DFT results

| Crystal | Space group | Case | Functional | Remark | Result | lab value |
|---|---|---|---|---|---|---|
| Ba$_3$Lu$_4$O$_9$ | R3, #146 | temperature: 300 | Boltzmann equation in PET-MAD, on a structure that the potential relaxed and DFT didn't | - | mean lattice thermal conductivity at 300 K by the Boltzmann equation in a learned potential 1.57 W/(m K); lattice thermal conductivity in its best direction at 300 K by the Boltzmann equation in a learned potential 1.73 W/(m K); lattice thermal conductivity in its worst direction at 300 K by the Boltzmann equation in a learned potential 1.49 W/(m K); ratio of the best direction's lattice thermal conductivity to the worst's at 300 K by the Boltzmann equation in a learned potential 1.16; mean lattice thermal conductivity with one isotope of each element at 300 K by the Boltzmann equation in a learned potential 1.57 W/(m K); mean width of the phonons, as a share of their frequency, at 300 K by the Boltzmann equation in a learned potential 5.18 % | - |
| KNaGa2Sb8 | Pmn21 | temperature: 300 | Boltzmann equation in PET-MAD, on a structure that the potential relaxed and DFT didn't | - | mean lattice thermal conductivity at 300 K by the Boltzmann equation in a learned potential 0.71 W/(m K); lattice thermal conductivity in its best direction at 300 K by the Boltzmann equation in a learned potential 1.43 W/(m K); lattice thermal conductivity in its worst direction at 300 K by the Boltzmann equation in a learned potential 0.34 W/(m K); ratio of the best direction's lattice thermal conductivity to the worst's at 300 K by the Boltzmann equation in a learned potential 4.20; mean lattice thermal conductivity with one isotope of each element at 300 K by the Boltzmann equation in a learned potential 0.72 W/(m K); mean width of the phonons, as a share of their frequency, at 300 K by the Boltzmann equation in a learned potential 3.62 % | - |
| gallium(III) nitride | P6$_3$mc, #186 | temperature: 300 | Boltzmann equation in PET-MAD, on a structure that the potential relaxed and DFT didn't | - | mean lattice thermal conductivity at 300 K by the Boltzmann equation in a learned potential 168.56 W/(m K); lattice thermal conductivity in its best direction at 300 K by the Boltzmann equation in a learned potential 179.60 W/(m K); lattice thermal conductivity in its worst direction at 300 K by the Boltzmann equation in a learned potential 146.50 W/(m K); ratio of the best direction's lattice thermal conductivity to the worst's at 300 K by the Boltzmann equation in a learned potential 1.23; mean lattice thermal conductivity with one isotope of each element at 300 K by the Boltzmann equation in a learned potential 230.92 W/(m K); mean width of the phonons, as a share of their frequency, at 300 K by the Boltzmann equation in a learned potential 0.16 % | GaN (wurtzite, P63mc): thermal conductivity = 2 W/(cm K) |
| MnGe(BO3)2 | R-3 | temperature: 300 | Boltzmann equation in PET-OMat, on a structure that the potential relaxed and DFT didn't | without scattering by spins | mean lattice thermal conductivity at 300 K by the Boltzmann equation in a learned potential 10.08 W/(m K); lattice thermal conductivity in its best direction at 300 K by the Boltzmann equation in a learned potential 11.20 W/(m K); lattice thermal conductivity in its worst direction at 300 K by the Boltzmann equation in a learned potential 7.84 W/(m K); ratio of the best direction's lattice thermal conductivity to the worst's at 300 K by the Boltzmann equation in a learned potential 1.43; mean lattice thermal conductivity with one isotope of each element at 300 K by the Boltzmann equation in a learned potential 10.24 W/(m K); lattice thermal conductivity along a at 300 K by the Boltzmann equation in a learned potential 11.20 W/(m K) | - |
| beryllium silicate | R$\bar{3}$, #148 | temperature: 300, grain: 20 | Boltzmann equation in PET-MAD, on a structure that the potential relaxed and DFT didn't | - | mean lattice thermal conductivity at 300 K by the Boltzmann equation in a learned potential 60.03 W/(m K); lattice thermal conductivity in its best direction at 300 K by the Boltzmann equation in a learned potential 81.02 W/(m K); lattice thermal conductivity in its worst direction at 300 K by the Boltzmann equation in a learned potential 49.53 W/(m K); ratio of the best direction's lattice thermal conductivity to the worst's at 300 K by the Boltzmann equation in a learned potential 1.64; mean lattice thermal conductivity with one isotope of each element at 300 K by the Boltzmann equation in a learned potential 60.55 W/(m K); mean width of the phonons, as a share of their frequency, at 300 K by the Boltzmann equation in a learned potential 0.29 % | - |
| SrIr$_2$O$_6$ | P$\bar{3}$1m, #162 | temperature: 300 | Boltzmann equation in PET-OMat, on a structure that the potential relaxed and DFT didn't | without scattering by spins | mean lattice thermal conductivity at 300 K by the Boltzmann equation in a learned potential 7.06 W/(m K); lattice thermal conductivity in its best direction at 300 K by the Boltzmann equation in a learned potential 9.18 W/(m K); lattice thermal conductivity in its worst direction at 300 K by the Boltzmann equation in a learned potential 2.81 W/(m K); ratio of the best direction's lattice thermal conductivity to the worst's at 300 K by the Boltzmann equation in a learned potential 3.27; mean lattice thermal conductivity with one isotope of each element at 300 K by the Boltzmann equation in a learned potential 7.08 W/(m K); lattice thermal conductivity along a at 300 K by the Boltzmann equation in a learned potential 9.18 W/(m K) | - |
| calcium selenide | P6$_3$/mmc, #194 | temperature: 300 | Boltzmann equation in PET-MAD, on a structure that the potential relaxed and DFT didn't | - | mean lattice thermal conductivity at 300 K by the Boltzmann equation in a learned potential 7.42 W/(m K); lattice thermal conductivity in its best direction at 300 K by the Boltzmann equation in a learned potential 8.52 W/(m K); lattice thermal conductivity in its worst direction at 300 K by the Boltzmann equation in a learned potential 6.86 W/(m K); ratio of the best direction's lattice thermal conductivity to the worst's at 300 K by the Boltzmann equation in a learned potential 1.24; mean lattice thermal conductivity with one isotope of each element at 300 K by the Boltzmann equation in a learned potential 7.83 W/(m K); mean width of the phonons, as a share of their frequency, at 300 K by the Boltzmann equation in a learned potential 1.28 % | - |
| Au$_3$NbTe$_3$Se | R3m, #160 | temperature: 300 | Boltzmann equation in PET-MAD, on a structure that the potential relaxed and DFT didn't | - | mean lattice thermal conductivity at 300 K by the Boltzmann equation in a learned potential 1.11 W/(m K); lattice thermal conductivity in its best direction at 300 K by the Boltzmann equation in a learned potential 1.15 W/(m K); lattice thermal conductivity in its worst direction at 300 K by the Boltzmann equation in a learned potential 1.09 W/(m K); ratio of the best direction's lattice thermal conductivity to the worst's at 300 K by the Boltzmann equation in a learned potential 1.05; mean lattice thermal conductivity with one isotope of each element at 300 K by the Boltzmann equation in a learned potential 1.12 W/(m K); mean width of the phonons, as a share of their frequency, at 300 K by the Boltzmann equation in a learned potential 4.78 % | - |
| NaGeTe$_2$ | P$\bar{1}$, #2 | temperature: 300 | Boltzmann equation in PET-MAD, on a structure that the potential relaxed and DFT didn't | - | mean lattice thermal conductivity at 300 K by the Boltzmann equation in a learned potential 0.76 W/(m K); lattice thermal conductivity in its best direction at 300 K by the Boltzmann equation in a learned potential 1.30 W/(m K); lattice thermal conductivity in its worst direction at 300 K by the Boltzmann equation in a learned potential 0.46 W/(m K); ratio of the best direction's lattice thermal conductivity to the worst's at 300 K by the Boltzmann equation in a learned potential 2.81; mean lattice thermal conductivity with one isotope of each element at 300 K by the Boltzmann equation in a learned potential 0.77 W/(m K); mean width of the phonons, as a share of their frequency, at 300 K by the Boltzmann equation in a learned potential 3.47 % | - |
| potassium cuprate(III) | Cmcm, #63 | temperature: 300 | Boltzmann equation in PET-MAD, on a structure that the potential relaxed and DFT didn't | - | mean lattice thermal conductivity at 300 K by the Boltzmann equation in a learned potential 3.80 W/(m K); lattice thermal conductivity in its best direction at 300 K by the Boltzmann equation in a learned potential 9.05 W/(m K); lattice thermal conductivity in its worst direction at 300 K by the Boltzmann equation in a learned potential 1.03 W/(m K); ratio of the best direction's lattice thermal conductivity to the worst's at 300 K by the Boltzmann equation in a learned potential 8.80; mean lattice thermal conductivity with one isotope of each element at 300 K by the Boltzmann equation in a learned potential 3.85 W/(m K); mean width of the phonons, as a share of their frequency, at 300 K by the Boltzmann equation in a learned potential 4.81 % | - |
| Pb$_8$Cu$_2$O$_9$ | P1, #1 | temperature: 300 | Boltzmann equation in PET-MAD, on a structure that the potential relaxed and DFT didn't | - | mean lattice thermal conductivity at 300 K by the Boltzmann equation in a learned potential 0.56 W/(m K); lattice thermal conductivity in its best direction at 300 K by the Boltzmann equation in a learned potential 0.85 W/(m K); lattice thermal conductivity in its worst direction at 300 K by the Boltzmann equation in a learned potential 0.30 W/(m K); ratio of the best direction's lattice thermal conductivity to the worst's at 300 K by the Boltzmann equation in a learned potential 2.80; mean lattice thermal conductivity with one isotope of each element at 300 K by the Boltzmann equation in a learned potential 0.56 W/(m K); mean width of the phonons, as a share of their frequency, at 300 K by the Boltzmann equation in a learned potential 7.19 % | - |
| lithium aluminum oxide | P$\bar{4}$m2, #115 | temperature: 300, grain: 20 | Boltzmann equation in PET-MAD, on a structure that the potential relaxed and DFT didn't | - | mean lattice thermal conductivity at 300 K by the Boltzmann equation in a learned potential 84.41 W/(m K); lattice thermal conductivity in its best direction at 300 K by the Boltzmann equation in a learned potential 108.53 W/(m K); lattice thermal conductivity in its worst direction at 300 K by the Boltzmann equation in a learned potential 36.17 W/(m K); ratio of the best direction's lattice thermal conductivity to the worst's at 300 K by the Boltzmann equation in a learned potential 3.00; mean lattice thermal conductivity with one isotope of each element at 300 K by the Boltzmann equation in a learned potential 86.47 W/(m K); mean width of the phonons, as a share of their frequency, at 300 K by the Boltzmann equation in a learned potential 0.41 % | LiAlO2 (P41212): thermal conductivity = 13.5 W/(m K) (300 K, experimental value quoted from Ortiz et al.) |